Computed values

| crystal | symmetry | system | functional | remark | result | experiment |
|---|---|---|---|---|---|---|
| MgAl2O4 | Cmcm | Be on Al's site | r²SCAN with HSE06 band edges | further charges may be stable | (0/−) acceptor level above the valence band 1.88 eV; (0/−) acceptor level below the conduction band 5.24 eV | - |
| In5N2As2Sb | R3m, no. 160 | -2% uniaxial strain along [0001] | PET-MAD-S 1.6 (machine-learned potential) | - | cell volume per atom 23.7 Å³ per atom | - |
| KNaCeBr6 | P4_2nm, no. 102 | - | HSE06 hybrid DFT | - | computed minimum direct energy gap 2.32 eV; computed energy gap including spin-orbit interaction 2.23 eV | - |
| FePt3 | I4/mmm, no. 139 | -1.5% biaxial strain in the (001) plane | EAM (force field) | - | cell volume per atom 13.8 Å³ per atom | unstrained FePt3 (Pm-3m): volume 14.42 Å³/atom (diffraction) |
| ZrSe5 | Cmcm | electrons | HSE06 with spin–orbit coupling | - | thermoelectric power at 900 K and a carrier density of 1e+18 cm⁻³ -29 μV K⁻¹; thermoelectric power at 900 K and a carrier density of 1e+19 cm⁻³ -88 μV K⁻¹; thermoelectric power at 900 K and a carrier density of 1e+20 cm⁻³ -170 μV K⁻¹; thermoelectric power at 900 K and a carrier density of 1e+21 cm⁻³ -47 μV K⁻¹ | - |
| LaTiO3 | R-3c, no. 167 | - | r²SCAN+U shifted to the HSE06 gap | - | computed optical absorption onset relative to Eg 0.50 eV; direct-transition absorption onset at α = 10 × 10⁴ cm⁻¹ 2.50 eV; direct-transition absorption coefficient α(589 nm) 0.00 per μm; limiting efficiency of a 0.5-micrometre-thick solar cell based on the direct absorption spectrum 9.3 % | - |
| Cs2VCl6 | I4/mmm, no. 139 | - | r²SCAN+U+rVV10 | - | cell volume per atom 28.7 Å³ per atom | - |
| U2Co3Al | P6_3/mmc, no. 194 | - | r2SCAN meta-GGA | - | principal EFG component Vzz at the Co site -1.77 ×10²¹ V/m²; Co quadrupolar asymmetry parameter ηQ 0.43; size of the Co NMR quadrupolar coupling CQ 18.0 MHz; highest-frequency Co NQR line 3.79 MHz; principal EFG component Vzz at the Al site -0.99 ×10²¹ V/m²; Al quadrupolar asymmetry parameter ηQ 0.05 | - |
| amorphous Si0.7Al0.13Zr0.09Y0.08OxNy (N/(N+O) = 0.38) | - | - | r²SCAN+rVV10 | a learned potential made the glass | specific mass 3.30 g/cc | - |
| MgCoSnF6 | P312, no. 149 | - | r²SCAN+U shifted to the HSE06 gap | - | direct-transition absorption onset at α = 1 × 10⁴ cm⁻¹ 5.51 eV; computed optical absorption onset relative to Eg 0.73 eV; direct-transition absorption onset at α = 10 × 10⁴ cm⁻¹ 5.58 eV; direct-transition absorption coefficient α(589 nm) 0.00 per μm; limiting efficiency of a 0.5-micrometre-thick solar cell based on the direct absorption spectrum 0.0 % | - |
| BaCa2Sb2 | P-3m1, no. 164 | negative charge carriers (e⁻) | HSE06 with spin–orbit coupling | - | thermoelectric power at 900 K and a carrier density of 1e+18 cm⁻³ -663 μV K⁻¹; thermoelectric power at 900 K and a carrier density of 1e+19 cm⁻³ -465 μV K⁻¹; thermoelectric power at 900 K and a carrier density of 1e+20 cm⁻³ -270 μV K⁻¹; thermoelectric power at 900 K and a carrier density of 1e+21 cm⁻³ -98 μV K⁻¹ | - |
| MgAu2(SO4)4 | Fdd2, no. 43 | - | r2SCAN meta-GGA | - | powder SHG coefficient 1.37 pm/V; maximum SHG coefficient d for parallel pump and harmonic polarizations 2.34 pm/V; nonlinear optical Miller delta δM 0.128 pm/V | - |
| I4/mcm AgAuF4(112) on R3m InSe(0001) | - | - | r²SCAN+rVV10 | - | work of separation per unit area 0.32 J m-2; shortest interatomic distance across the interface 2.81 Å; interface dipole 0.70 eV | - |
| K2S2O7 | C2/c, no. 15 | - | r2SCAN meta-GGA | - | C11 51.5 GPa; C12 15.3 GPa; C13 13.0 GPa; C22 55.6 GPa; C23 16.0 GPa; C33 57.5 GPa | - |
| olivine-type Mg2SiSe4 | - | Si_Se, site 8d at 0.17 0.52 0.25 | r²SCAN with HSE06 band edges | further charges may be stable | unpaired-electron count n_unp at a net charge of +4 0.00; unpaired-electron count n_unp at a net charge of +2 0.00; unpaired-electron count n_unp at a net charge of +1 1; unpaired-electron count n_unp at a net charge of 0 0.00; unpaired-electron count n_unp at a net charge of -1 1; unpaired-electron count n_unp at a net charge of -2 0.00 | - |
| Y2BeAlBO7 | P2_1, no. 4 | - | PBEsol, at the ground state's structure | - | estimated depth of the Ce³⁺ 5d level below the conduction band edge 0.72 eV | - |
| PrNiIn4 | Cmcm, no. 63 | - | r2SCAN meta-GGA | - | unscreened free-carrier plasma energy ħω_p 4.13 eV; smallest principal value of unscreened ħω_p 3.18 eV; lowest plasmon frequency 12.14 eV; −Re(ε)/Im(ε) at a wavelength of 633 nm 0.09; solar absorptance of an opaque sample 36 %; T_lum (film thickness 10 nm) 17 % | - |
| Y3Mg3Cu2Ag | P-62m | - | r2SCAN meta-GGA | - | worst-axis resistivity scaling figure of merit ρ0 × λ 22.7 ×10⁻¹⁶ Ω m² | - |
| MoO3 | Pna2_1, no. 33 | - | r2SCAN meta-GGA | - | energy above the convex hull 0.0 meV/atom; cohesive energy Ec 5.61 eV/atom; volumetric mass density 4.41 g/cc | MoO3 (orthorhombic, Pnma): cohesive energy 2136 kJ/mol (atomization energy at 0 K); MoO3 (rhombic, Pnma): density 4.7 g/cm³ |
| Co4Rh3Ir2 | C2/m | - | r2SCAN meta-GGA | - | density of states at the Fermi energy including spin-orbit interaction 0.78 per eV per atom; atomization energy per atom with SOC 5.21 eV/atom | - |
| rhombohedral Ni3C | - | at 600 K | r2SCAN meta-GGA | - | median mean free path of heat-carrying phonons 4.1 nm; median phonon group velocity (heat-carrying modes) 2.4 km s⁻¹; median phonon scattering time for heat-carrying modes 1.8 ps | - |
| PtGe2 | Pnnm, no. 58 | (1 1 0) surface, 4.2 Å film | r2SCAN meta-GGA | - | mean nearest-neighbor separation 2.650 Å; distance between the top and bottom atomic planes of the slab 2.352 Å; min. internuclear distance 2.650 Å | - |
| Tl2Cu2HfS4 | C2/m, no. 12 | - | r2SCAN meta-GGA | - | energy above the convex hull 5 meV/atom; cohesive energy Ec 4.24 eV/atom; volumetric mass density 7.37 g/cc; heat of formation with spin-orbit effects included -0.857 eV/atom | - |
| NaCu6InO8 | Pm-3, no. 200 | - | HSE06 hybrid DFT | - | computed bandgap 2.49 eV | - |
| Sc2Ni2Sn | P4/mbm | (201) surface, ending in Ni over Sc | r2SCAN meta-GGA | - | azimuthally averaged tensile surface stress 1.2 N/m | - |
| ordered Mg0.5Cd0.5O | R3m, no. 160 | - | r2SCAN meta-GGA | - | energy above the convex hull 153 meV/atom; cohesive energy Ec 4.08 eV/atom; volumetric mass density 5.02 g/cc | - |
| La2IrIn | Cmcm | - | r2SCAN meta-GGA | - | 5d-projected electron count per La site in the occupied bands 2.1; centre of gravity of the occupied La 5d states with respect to the Fermi energy -2.18 eV; 4f-projected electron count per La site in the occupied bands 0.2; centre of gravity of the occupied La 4f states with respect to the Fermi energy -1.99 eV; 5d-projected electron count per Ir site in the occupied bands 8.0; centre of gravity of the occupied Ir 5d states with respect to the Fermi energy -2.66 eV | - |
| Sr4Pd8Bi3Sb | Fmm2 | +3% biaxial strain in the (010) plane, other dimensions held | r²SCAN-L | - | computed bandgap 0.00 eV | - |
| SrSn2Se4 | Fdd2, no. 43 | - | HSE06+D3 | it relaxed far from the starting structure | lattice constant a 20.642 Å; cell length b 20.626 Å; c-axis length 14.766 Å | a = 21.892, b = 21.893, c = 13.547 Å (293 K, diffraction, on the paper's own axes) |
| Ta5Mo4Mn | P4/mmm, no. 123 | - | r2SCAN meta-GGA | - | 5d-projected electron count per Ta site in the occupied bands 3.9; centre of gravity of the occupied Ta 5d states with respect to the Fermi energy -2.20 eV; 4d-projected electron count per Mo site in the occupied bands 5.3; centre of gravity of the occupied Mo 4d states with respect to the Fermi energy -2.06 eV; 3d-projected electron count per Mn site in the occupied bands 5.9; centre of gravity of the occupied Mn 3d states with respect to the Fermi energy -1.61 eV | - |
| ScRhGe | P4/nmm, no. 129 | - | r2SCAN meta-GGA | - | ⟨q_Bader⟩(Sc) 1.57 e; ⟨q_Bader⟩(Rh) -0.81 e; ⟨q_Bader⟩(Ge) -0.76 e | - |
| β-Mg2V2O7 | - | - | DFT (PBEsol) | - | lattice constant a 4.943 Å; cell length b 5.412 Å; c-axis length 10.55 Å; volumetric mass density 3.287 g/cc; mean nearest-neighbor separation 1.762 Å | a = 4.93, b = 5.42, c = 10.679 Å (triclinic, powder XRD, on the paper's own axes), density 3.26 g/cm³ (triclinic, calculated from X-ray cell) |